Calculated properties

With r²SCAN, we obtain for Sr$_3$Cu$_4$Zn$_7$ (space group C2/m) a number of electrons in occupied 3d states per Cu atom of 9.8, a centroid of the occupied Cu 3d PDOS (E$_F$ = 0) of -3.12 eV, a number of electrons in occupied 3d states per Zn atom of 10 and a centroid of the occupied Zn 3d PDOS (E$_F$ = 0) of -7.46 eV.
With HSE, we obtain for a neutral $\mathrm{v_{Pd}}$ center (site 2 of 3) in Sr$_2$CaPd$_4$Sb$_3$ (space group P$\bar{4}$m2) (30-atom cell, from the pure elements) (remark: doubtful: it includes the strain energy of another functional's geometry) a defect formation energy of 1.36 eV.
With r²SCAN, we obtain for Rb$_2$Li$_2$SiO$_4$ (space group P$\bar{1}$) a gravimetric heat capacity at constant volume (298 K) of 0.599 J/(g K).
With r2SCAN with HSE06 band edges, we obtain for N on O's site in Pb4O(BO3)(PO4) (space group P21/c) (site 4e at 0.21 0.72 0.16) (remark: further charges may be stable) a zero-phonon line (ZPL) for electron capture at q = +3 of 2.61 eV, a d$_{FC}$ (electron capture, initial charge state +3) of 1.18 eV, an avg. phonon energy (e⁻ capture at q = +3) of 76 meV, a classical barrier for nonradiative electron capture in the +3 charge state of 0.43 eV, a PL peak position for radiative electron capture by the +3 charge state of 1.43 eV and a 300 K emission peak width (FWHM) for capture of a CBM electron by the +3 charge state of 0.74 eV.
Calculations on V$_4$CoSe$_8$ (space group C2/m) with r²SCAN yield an average of the 6 shortest interatomic distances from the V site of 2.531 Å.
Calculations on holes in the valence band of CuGaSeS (space group I2$_1$2$_1$2$_1$) with HSE06 + spin-orbit coupling yield a maximum PF/τ at 300 K with a Seebeck coefficient of at least 100 μV/K in magnitude of 12 ×10¹⁰ W/(m K² s).
With r2SCAN+rVV10, we obtain for glassy IGTO (Ga:In:Sn = 46:35:19) (remark: a learned potential made the glass) a density of 6.12 g/cm3.
Calculations on α-PbO2-type manganese difluoride with r2SCAN+U yield a pressure derivative of the band gap of -5.0 meV/GPa, a calculated band-gap deformation potential dE_g/d ln V of 0.40 eV, a calculated volume deformation potential of the minimum direct band gap of -0.16 eV, a d ln M/d ln V of 0.05 and a bulk modulus of elasticity of 79.5 GPa. Experimentally, MnF2 (P42/mnm) has a bulk modulus of 88 GPa.
With r²SCAN, we obtain for CuSeO$_4$·H$_2$O (space group P$\bar{1}$) an rms atomic displacement of copper per Cartesian direction at 0 K of 0.045 Å, an rms atomic displacement of hydrogen per Cartesian direction at 0 K of 0.139 Å, an rms atomic displacement of selenium per Cartesian direction at 0 K of 0.038 Å and an rms atomic displacement of oxygen per Cartesian direction at 0 K of 0.065 Å.
With HSE, we obtain for HfNb$_2$O$_7$ (space group Pa$\bar{3}$) a calculated direct gap E$_g$,dir of 5.295 eV.
With r2SCAN+U, we obtain for CsMoO(P$_2$O$_7$) (space group P2$_1$/c) a hole eff. mass (a direction) of 2.0 m_e.
With r²SCAN, we obtain for Cr$_2$Rh$_3$Zn (space group Pmmm) a mean Bader charge on chromium atoms of 0.89 e, a mean Bader charge on rhodium atoms of -0.71 e and a mean Bader charge on zinc atoms of 0.35 e.
Calculations on Ca$_2$MgAg$_3$Zn$_4$ (space group P$\bar{4}$m2) with r²SCAN yield a plasma frequency ω$_p$ of 5.83 eV, a v$_F$,rms of 7.49 ×10⁵ m/s, an interconnect figure of merit ρλ of 11.8 ×10⁻¹⁶ Ω m², a minimum plasma frequency of 5.01 eV, a largest principal plasma frequency of 6.20 eV and a product of bulk resistivity and mean free path (ρ$_{0λ}$) along the optimal axis of 10.5 ×10⁻¹⁶ Ω m².
Calculations on a $\mathrm{Sb_{Mo}}$ center in alpha-molybdenum(VI) oxide (space group Pnma) with HSE yield an E$_{ZPL}$ (hole capture, initial charge -1) of 2.31 eV, a relaxation energy for hole capture in charge state -1 of 1.08 eV, a mean phonon energy ħω for hole capture at q = -1 of 74 meV, a lower bound on the Huang–Rhys factor S for hole capture in charge state -1 of 14.6, a classical hole capture barrier from the configuration coordinate diagram (initial charge -1) of 0.35 eV and a PL band maximum ħω_max for radiative capture of a VBM hole in charge state -1 of 1.23 eV.
Calculations on TaWSi (space group Pnma) with r²SCAN yield a spectral reflectance R(λ) at 450 nm of 51 %, a spectral reflectance R(λ) at 550 nm of 51 %, a spectral reflectance R(λ) at 633 nm of 53 % and a spectral reflectance R(λ) at 650 nm of 53 %.
With r2SCAN+U, we obtain for Fe$_3$O$_2$(O$_2$)$_3$ (space group R$\bar{3}$m) a formation enthalpy of -0.90 eV per atom.
Calculations on P21 HfZrO4(001) [ferroelectric hafnia (100)] on I-42m Zr3GeO8(001) with r2SCAN+rVV10 yield an interfacial work of separation of 3.38 J/m^2, a minimum interfacial distance of 2.14 Å and an interfacial dipole of 0.113 eV.
Calculations on a $\mathrm{v_{N}}$ center in Ba$_2$ZnN$_2$ (space group I4/mmm) (in the growth that favours it most) with r2SCAN with HSE06 band edges (remark: further charges may be stable) yield a formation energy in the +1 charge state with the Fermi level at the valence band maximum of -0.94 eV.
With GGA-PBEsol, we obtain for a neutral $\mathrm{v_{In}}$ center in AgInSn (space group P2/m) (24-atom cell, from the pure elements) a defect formation energy of 0.67 eV.
Calculations on Sr6Bi2SbN (space group P21/c) with r2SCAN+rVV10 yield a formation enthalpy of -1.03 eV per atom.
With PET-OMat-S+D3(BJ) (machine-learned potential), we obtain for C$_5$H$_{13}$N$_3$O$_3$ (space group P$\bar{1}$) (-2% biaxial strain in the (001) plane) an E(ε) − E(0) of 1.061 meV atom⁻¹ and an avg. in-plane stress (+ = tension) of -0.903 GPa.
With r²SCAN, we obtain for GdFe$_4$B (space group P6/mmm) an rms atomic displacement of gadolinium per Cartesian direction at 298 K of 0.070 Å, an rms atomic displacement of iron per Cartesian direction at 298 K of 0.066 Å and an rms atomic displacement of boron per Cartesian direction at 298 K of 0.075 Å.
With HSE06 + spin-orbit coupling, we obtain for mobile electrons in calcium carbonate-IIIb a max. power factor/τ (T = 300 K) of 10 ×10¹⁰ W/(m K² s), a max. power factor/τ (T = 600 K) of 16 ×10¹⁰ W/(m K² s) and a max. power factor/τ (T = 900 K) of 18 ×10¹⁰ W/(m K² s).
With MACE-MPA-0 (machine-learned potential), we obtain for PtAl$_7$ (space group P2/m) (remark: without LO-TO splitting) a highest phonon wavenumber at q = 0 (without LO–TO splitting) of 297 cm^-1.